formula & space group & functional & atomic volume [A^3/atom] & observed \\
\hline
CO2 & P42/mnm & r2SCAN+D3(BJ) & 13.5 & CO2 (Pa-3): volume = 14.82 Å³/atom (150 K, diffraction) \\